{"formula": "BiMg2H", "sg": "Pnma", "xc": "r2SCAN shifted to the HSE06 gap + SOC", "refractive index at 589 nm (along a)": 5.14, "refractive index at 589 nm (along b)": 4.50, "refractive index at 589 nm (along c)": 4.57}
{"formula": "Ru2Er2O7", "sg": "Fd-3m", "xc": "DFT (r2SCAN)", "mean spins with what they induce (Ru) [μB]": 1.87}
{"formula": "cubic GaN", "case": "+2.4% biaxial strain in the (110) plane", "xc": "Stillinger-Weber (force field)", "energy relative to the unstrained cell [meV/atom]": 15.89, "mean in-plane stress, positive in tension [GPa]": 9.075}
{"formula": "olivine-type SnMn2Se4", "xc": "r2SCAN+rVV10", "vibrational free energy (50 K) [meV/atom]": 24, "vibrational free energy (100 K) [meV/atom]": 19, "vibrational free energy (200 K) [meV/atom]": -6, "vibrational free energy (298 K) [meV/atom]": -41, "vibrational free energy (600 K) [meV/atom]": -194, "vibrational free energy (1000 K) [meV/atom]": -456}
{"formula": "V2Ba2Te2O11", "sg": "P21/m", "xc": "DFT (r2SCAN)", "depth of the self-trapped electron's level [eV]": 2.50, "electron self-trapping energy [eV]": 1.27}
{"formula": "Zn2IrTa", "sg": "Pmmn", "xc": "DFT (r2SCAN)", "volume [Å³ per atom]": 15.3}
{"formula": "GaZn3AgS5", "sg": "P1", "case": "free carriers (electrons)", "xc": "r2SCAN + SOC", "Seebeck coefficient at 600 K (doping 1e+18 per cm³) [μV/K]": -378, "Seebeck coefficient at 600 K (doping 1e+19 per cm³) [μV/K]": -191, "Seebeck coefficient at 600 K (doping 1e+20 per cm³) [μV/K]": -61}
{"formula": "NiAgKCl6", "sg": "P312", "xc": "r2SCAN+U+rVV10 shifted to the HSE06 gap", "refractive index at 589 nm (across c)": 2.83, "refractive index at 589 nm (along c)": 1.84}
{"formula": "Sn2Mg6Ge", "sg": "P-3m1", "xc": "hybrid DFT (HSE06)", "electronic permittivity": 15.2, "refractive index": 3.90, "birefringence": 0.015, "reflectance below the gap": 0.351, "electronic polarisability [Å³ per formula unit]": 43.2}
{"formula": "Ca2La2Rh", "sg": "P4/mmm", "xc": "DFT (r2SCAN)", "energy of formation [eV per atom]": -0.33}
{"formula": "Ru2Si", "sg": "Pnma", "case": "(001) surface", "xc": "DFT (r2SCAN)", "work function [eV]": 4.62}
{"formula": "Al3Li4", "sg": "Immm", "xc": "PET-OMat-S (machine-learned potential)", "lowest optical phonon at the zone centre (negative if imaginary) [cm⁻¹]": 31.24}
{"formula": "hexagonal La2O3", "sg": "P-3m1", "case": "interstitial vanadium diffusion, charge state +2, unpaired electrons: 3", "xc": "DFT (r2SCAN)", "remark": "The lowest form's or the saddle's largest moves, in the smaller cell and then in HSE06, add up to over 0.8 Å, so HSE06's value is less sure", "migration barrier (within the (0 0 1) plane) [eV]": 1.83, "upper bound on the migration barrier (in all three dimensions) [eV]": 2.90}
{"formula": "PuNiRa2O6", "sg": "Fm-3m", "xc": "r2SCAN+U shifted to the HSE06 gap", "refractive index at long wavelengths": 2.24, "electronic permittivity": 5.01, "refractive index at 589 nm": 2.34, "onset of direct absorption at 1 per μm [eV]": 2.63, "computed onset above band gap [eV]": 0.24, "onset of direct absorption at 10 per μm [eV]": 3.75}
{"formula": "tetragonal InAgS2", "xc": "rVV10", "volume [Å³ per atom]": 25.4, "experimental value": "volume = 24.16 Å³/atom (diffraction)"}
{"formula": "Ga4Cu", "sg": "Cmmm", "xc": "DFT (r2SCAN)", "interband ε2 (0.5 eV)": 120, "interband ε2 (0.75 eV)": 61, "interband ε2 (1 eV)": 44, "interband ε2 (1.25 eV)": 43, "interband ε2 (1.5 eV)": 32, "interband ε2 (2 eV)": 31}
{"formula": "Sc5As2P2", "sg": "Cmce", "xc": "DFT (r2SCAN)", "states at the Fermi level per eV per atom of its element (Sc 3d)": 1.12, "states at the Fermi level per eV per atom of its element (As 4s)": 0.006, "states at the Fermi level per eV per atom of its element (As 4p)": 0.070, "states at the Fermi level per eV per atom of its element (P 3p)": 0.083}
{"formula": "WO2F2", "sg": "Pmc21", "xc": "r2SCAN+rVV10", "remark": "The exfoliation energy lies outside the usual range, so it may be wrong", "exfoliation energy [meV/Å²]": 3.5, "exfoliation energy [meV/atom]": 10, "exfoliation energy from a better stacking [meV/Å²]": 24.1}
{"formula": "In2PdY5", "sg": "Pbam", "xc": "DFT (r2SCAN)", "resistivity times mean free path along worst axis [×10⁻¹⁶ Ω m²]": 49.0}
{"formula": "NiCr3P4O16", "sg": "Pm", "xc": "r2SCAN+U and HSE06", "largest longitudinal e [C/m²]": 0.24, "largest longitudinal d [pC/N]": 1.9, "largest shear d [pC/N]": 4.3, "size of hydrostatic d [pC/N]": 0.3, "largest longitudinal g [mV m/N]": 24.4, "largest thickness coupling k2 [%]": 0.4}
{"formula": "Ni16Ta6Ge3As4", "sg": "I4/mmm", "xc": "DFT (r2SCAN)", "net moment [μB per atom]": 0.00}
{"formula": "PuPtAcO6", "sg": "P-31c", "xc": "r2SCAN shifted to the HSE06 gap", "computed onset above band gap [eV]": 0.02, "onset of direct absorption at 10 per μm [eV]": 3.49, "direct absorption at 589 nm [per μm]": 0.00, "efficiency of an ideal solar cell 0.5 μm thick by direct absorption [%]": 7.0}
{"formula": "ZrS2", "sg": "P21/m", "xc": "DFT (r2SCAN)", "electron density of states mass [m_e]": 0.74, "effective density of conduction states at 300 K [per cm³]": 1.6e+19, "distance to the next conduction band [eV]": 0.41, "hole mass [m_e]": 0.73, "hole density of states mass [m_e]": 1.4, "effective density of valence states at 300 K [per cm³]": 4e+19}
{"formula": "Sb3Si–alumina interface", "xc": "DFT (r2SCAN)", "remark": "a learned potential made the glass", "work function of the parted electrode [eV]": 4.436, "unrelaxed work of separation [J/m²]": 0.330}